PET-MAD-S 1.6 (machine-learned potential) predicts that rhombohedral Ga3VO7 [R3m] has a bulk modulus of 147 GPa. DFT (r2SCAN) gives orthorhombic LiTl [Cmce] a 6s-projected local density of states at the Fermi level per eV per thallium atom of 0.075 and a 6p-projected local density of states at the Fermi level per eV per thallium atom of 0.52. PET-OMat-S (machine-learned potential) gives tetragonal HfTiCu [I4mm] (+3% [100] uniaxial strain, lateral dimensions fixed) a lowest zone-centre optic mode frequency (negative when imaginary) of 125.3 cm^-1. SevenNet-0 (machine-learned potential) gives tetragonal Co5Ni [P4/mmm] (remark: without LO-TO splitting) a highest optical phonon frequency at Γ of 283 cm^-1. DFT (r2SCAN) predicts that rhombohedral CuGeAsSe [R3m] has a Se c-axis RMS displacement at 298 K of 0.092 Å and a 298 K rms displacement ⟨u_⊥c²⟩^(1/2) of selenium atoms of 0.102 Å. r²SCAN+rVV10 predicts that triclinic C24H24N2O2 [P-1] has an E_above_hull of 193 meV/atom, an E_coh of 5.01 eV/atom and a ρ of 1.33 g/cc. DFT (PBEsol) gives orthorhombic Ga2S3 [Imm2] (biaxially strained by +0.5% in the (001) plane) (remark: without LO-TO splitting) a highest optical phonon frequency at Γ of 393 cm^-1. Experiment gives unstrained Ga2S3 (Cc) a highest zone-centre phonon of 407 cm⁻¹ (powder, Raman scattering). DFT (r2SCAN) gives orthorhombic Bi2MgO5 [Cmcm] a lightness (L*) of 43, a color coordinate a* of -2, a yellowness (b*) of -6 and a CIE 1976 a,b chroma of 6. DFT (r2SCAN) predicts that orthorhombic Ti4VIr3 [Pmmm] has a magnetization of 0.042 T and a degree of spin polarisation at the Fermi energy of -23 %. DFT (PBEsol) predicts that tetragonal SrPbCl4 [P4/mmm] has a C13 of 24.05 GPa, a C33 of 74.12 GPa, a C44 of 8.94 GPa, a ν_VRH of 0.347, a longitudinal acoustic velocity (polycrystalline average) of 3.665 km s⁻¹ and an isotropic aggregate V_S of 1.773 km s⁻¹. DFT (r2SCAN) predicts that zircon-type ScAsO4 (at a temperature of 300 K) has an intragranular κ_lat along the a axis (grain size 100 nm) of 6.8 W m-1 K-1, a lattice thermal conductivity along the b axis within a single 100 nm grain of 6.8 W m-1 K-1 and an intragrain lattice thermal conductivity along c for a grain size of 100 nm of 8.2 W m-1 K-1. DFT (r2SCAN) gives SnSi2As4 [P-42m] (at 600 K) a frequency at which the normalised accumulated lattice thermal conductivity reaches 50% of 53 cm^-1 and a frequency at which the normalised accumulated lattice thermal conductivity reaches 90% of 114 cm^-1.